First-principles data

At the r²SCAN level, Cs₂TaF₄ [Fmmm] shows a V/N of 19.9 Å^3/atom.
At the r²SCAN level, K₄Sn₉ [P2₁/c] shows a V/N of 38.7 Å^3/atom. Experiment gives it a volume of 37.56 Å³/atom (293 K, diffraction).